Simulation summary

barium silver selenide (BaAg2Se2) (C2/c) by r²SCAN+rVV10 => energy above hull 55 meV/atom, cohesive energy 3.79 eV/atom, density 6.05 g/cm³
monoclinic HfO2 (P21/c), hafnium-site vacancy paired with a substitutional silicon impurity at the hafnium site by HSE06 (remark: Si_Hf–v_Hf(-4) may not be converged; Si_Hf–v_Hf can rearrange into a lower defect; v_Hf(-4) may not be converged) => binding energy (positive if they attract) (Fermi level at mid-gap) 2.36 eV
intermetallic Ga2Al3 (R-3m) by r2SCAN => colour CIELAB (L*) 97, colour CIELAB (a*) 0.00, colour CIELAB (b*) 0.00, colour CIELAB (C*) 0.00
barium iridium fluoride (Ba2IrF8) (C2/m) by HSE06 => calculated least direct gap 2.19 eV
3C-GaP by rev-vdW-DF2 => isotropic shear modulus 51.1 GPa, isotropic Young's modulus 126 GPa, isotropic Poisson's ratio 0.232, elastic constant C11 126 GPa, elastic constant C12 54.4 GPa, elastic constant C13 54.4 GPa [experiment: shear modulus = 56.5 GPa, Young's modulus = 140 GPa, Poisson's ratio = 0.305 (298 K), C11 = 140.5 GPa (quoted from Yogurtcu et al. 1981), C12 = 62.53 GPa (zincblende, single crystal, 300 K, n-type, 1-8e16 cm-3)]
barium calcium platinum nitride (BaCaPt2N2) (P-4m2) by PET-MAD-S 1.6 (machine-learned potential) => lowest optical phonon at the zone centre (negative if imaginary) 58.53 cm⁻¹
aluminum tantalum niobium oxide (Al2TaNbO8) (Cm) by PBEsol => mean electron effective mass 1.42 electron masses
Ga2Al2Hf3Sn2O16 (C2/m) by HSE06 => calculated least direct gap 4.79 eV, calculated band gap with spin-orbit coupling 4.79 eV
bilayer with gallium selenide on top of gallium telluride by HSE06 with r²SCAN's spin-orbit shift => calculated lower sheet's gap 2.105 eV, calculated upper sheet's gap 2.983 eV
GaAlGeSiAs2 (P63mc) by HSE06 => complexity factor of the electrons in HSE06 21.7, electron mass in HSE06, in the lightest direction 0.26 mₑ, electron mass in HSE06, in the heaviest direction 0.89 mₑ, assured complexity factor of the electrons in HSE06 21.7, assured density-of-states mass of the electrons in HSE06 2.65 mₑ, limited density-of-states mass of the electrons in HSE06 2.65 mₑ
tin niobium selenide (SnNbSe2) (P63/mmc) by r2SCAN => field gradient Vzz (Sn) 12.9 ×10²¹ V/m², field gradient's asymmetry (Sn) 0.00, field gradient Vzz (Nb) -4.68 ×10²¹ V/m², field gradient's asymmetry (Nb) 0.00, quadrupole coupling size (Nb) 36.2 MHz, highest NQR line (Nb) 6.03 MHz
cesium magnesium hydride (CsMgH3) (R-3m), n-type conduction by r²SCAN with spin–orbit coupling => highest power factor over relaxation time (300 K) 2.6 ×10¹⁰ W/(m K² s), highest power factor over relaxation time (600 K) 7.2 ×10¹⁰ W/(m K² s), highest power factor over relaxation time (900 K) 13 ×10¹⁰ W/(m K² s)
RbBrO3 (R3m) by r2SCAN => field gradient Vzz (Rb) 1.72 ×10²¹ V/m², field gradient's asymmetry (Rb) 0.00, quadrupole coupling size (Rb) 5.55 MHz, highest NQR line (Rb) 2.78 MHz, field gradient Vzz (Br) -46.1 ×10²¹ V/m², field gradient's asymmetry (Br) 0.00
intermetallic Th2Cu (I4/mcm) by r2SCAN => shear modulus 30.6 GPa, Young's modulus 80.8 GPa, Poisson ratio 0.32, density 11.5 g/cm³, hydrostatic bulk modulus 74.7 GPa, universal anisotropy index 0.17
magnesium tin vanadium fluoride (MgSnVF6) (P-31c) by r²SCAN+U => shear modulus 24.1 GPa, Young's modulus 65.1 GPa, Poisson ratio 0.35, density 4.03 g/cm³, hydrostatic bulk modulus 70.5 GPa, universal anisotropy index 0.96
intermetallic HgSnBi2 (R-3m) by rev-vdW-DF2 => volume 32 Å³ per atom
intermetallic Sr2SnBi2 (Immm) by r²SCAN+rVV10 => volume 34 Å³ per atom
Ir (R-3m) by HSE06 => calculated band gap 0.0 eV [experiment: Ir (phase not stated): band gap = 0 eV (metallic, no gap)]
LaSb5O12 (R-3m), substitutional sulfur impurity at the oxygen site, site multiplicity 18, Wyckoff letter h, frac. coords 0.13 0.87 0.72 by r²SCAN with HSE06 band edges (remark: further charges may be stable) => zero phonon line (electron capture at charge +1) 3.59 eV, relaxation energy (electron capture at charge +1) 0.95 eV, mean phonon energy (electron capture at charge +1) 45 meV, lower bound on the Huang Rhys factor (electron capture at charge +1) 21.0, emission peak if radiative (electron capture at charge +1) 2.64 eV
MgHfIn2 (P4/mmm) by r2SCAN => unscreened plasma energy of free electrons 5.10 eV, least unscreened plasma energy over polarisations 5.01 eV, lowest plasmon 12.82 eV, sunlight absorbed by an opaque piece 43 %, daylight through a 10 nm film 18 %, width of hyperbolic range 0.00 eV
amorphous Ni85W15 by r2SCAN (remark: a learned potential made the glass) => density 11.300 g/cm³, formation energy 0.122 eV/atom
rubidium sodium magnesium chloride (RbNaMgCl4) (Pnma), temperature: 300 by Boltzmann equation in the hybrid HSE06 => mean width of the phonons, as a share of their frequency, at 300 K by the Boltzmann equation in HSE06 10.92 %
K2ThSnS4 (P2/m) by HSE06 => calculated band gap 1.9 eV
titanium copper germanide (TiCuGe) (P4/nmm), in the ZrCuGe lattice by PBEsol => resistivity times mean free path, ρλ (along c) 13.26 10⁻¹⁶ Ω m²